First-principles data

crystal & space group & system & method & remark & result & lab value \\
\hline
ZnHg3Te4 & P-43m & - & SCAN & doubtful: it includes the strain energy of another functional's geometry & energy of mixing from HgTe and ZnTe in the F-43m structure 9.475 meV/atom & - \\
L12 Pt3Zn & Pm-3m & - & DFT-r2SCAN & - & density of states within about 0.4 eV of the Fermi level 0.741 states/eV per atom & - \\
ilmenite-type CaSnO3 & - & - & DFT-HSE06 & - & calculated least direct gap 5.13 eV; density 5.15 g/cm³; energy above competing phases -10 meV/atom & CaSnO3 (perovskite type, Pnma): density = 5.572 g/cm³ (X-ray cell volume) \\
MoCl3 & P-1 & - & r2SCAN+rVV10 & - & formation energy -1.26 eV per atom & MoCl3 (phase not stated): formation enthalpy = -94 kcal/mol \\
B1 NbC & - & external pressure of 5 GPa & PET-OMAD-S (machine-learned potential) & - & longitudinal speed of sound in a polycrystal 7.731 km/s; transverse speed of sound in a polycrystal 4.216 km/s; elastic Debye temperature 632.9 K & NbC (Fm-3m) at ambient pressure: Debye temperature = 761 K (calorimetric, per gram-atom basis, average or preferred value, low-temperature heat capacity) \\
B1 SrSe & - & biaxial ε_∥ = -3%, (001) plane & DFT-r2SCAN & - & volume 29.4 Å³ per atom & unstrained SrSe (Fm-3m): volume = 30.23 Å³/atom (diffraction) \\
SrZn4O5 & Amm2 & - & DFT-r2SCAN & - & electron effective mass 0.28 electron masses & - \\
Na2MgSiS4 & C2 & - & DFT-r2SCAN & - & static dielectric constant 9.4 & - \\
Cd2SiO4 & I-4 & - & DFT-HSE06 & - & calculated least direct gap 3.79 eV; density 4.89 g/cm³; energy above competing phases 86 meV/atom & - \\
YbHg3 & P6_3/mmc & - & DFT-PBEsol & - & rise of the phonon-limited resistivity with temperature at 300 K 0.34 % per K & - \\
MgCrO4 & Cmcm & temperature: 300 & Boltzmann equation in r2SCAN & - & mean lattice thermal conductivity in r2SCAN at 300 K 9.8 W/(m K) & - \\
BaSrMg2S4 & Cm & - & DFT-HSE06 & - & calculated band gap 3.49 eV & - \\
ScRh3B & Pm-3m & - & PBEsol with the coupling to phonons & - & Sommerfeld coefficient γ 10.33 mJ/(mol K²) & - \\
Heusler Co2ZrAl & - & - & DFT-PBE & - & calculated band gap 0.00 eV & - \\
Ba2P7I & P21/m & - & r2SCAN+rVV10 & - & formation energy -0.76 eV per atom & - \\
CdI2-type SnSe2 & - & sheet, thickness of 2 layers & PBE+D3 & - & cleavage energy 0.33 J/m² & - \\
In2SnTe4 & I422 & - & r2SCAN+rVV10 & - & formation energy -0.30 eV per atom & - \\
GaAlSiO5 & P-1 & gap: G0W0, wavelength: 589, thickness: 500 & an independent-particle absorption spectrum (r2SCAN, shifted to G0W0's gap) & - & calculated height of the onset of absorption above the band gap 0.45 eV; refractive index at 589 nm 1.69; birefringence at 589 nm 0.026 & - \\
WC-type NbN & - & (11-20) surface, 8.9 Å thick film & revPBE & - & density of states within about 0.2 eV of the Fermi level 0.563 states/eV per atom & - \\
AgGaSeS & I2_12_12_1 & - & PET-MAD-S 1.6 (machine-learned potential) & - & volume 23.1 Å³ per atom & - \\
InAlP2 & P-4m2 & uniaxial strain ε = -3.6% along [100] & GW (G0W0@LDA) & - & calculated band gap 1.97 eV & In0.5Al0.5P (zincblende random alloy, F-43m): smallest direct gap = 2.6 eV (film, low-temperature optical absorption) \\
NaCl-type HfC & - & external pressure of 12 GPa & PET-OMAD-S (machine-learned potential) & - & longitudinal speed of sound in a polycrystal 6.140 km/s; transverse speed of sound in a polycrystal 3.601 km/s; elastic Debye temperature 523.8 K & HfC (NaCl type, Fm-3m) at ambient pressure: Debye temperature = 461 K (298 K, diffraction, X-ray Debye-Waller factors) \\
Hg knocked out of GaP at +1% strain & - & - & VASP (LDA) & - & least electron energy that displaces 574 keV; energy of the Frenkel pair 4.98 eV; barrier against return 0.0536 eV; pair's relaxation volume -2.14 Å³ & - \\
LaPS & Pnma & - & r2SCAN+rVV10 & - & volume 22.7 Å³ per atom & - \\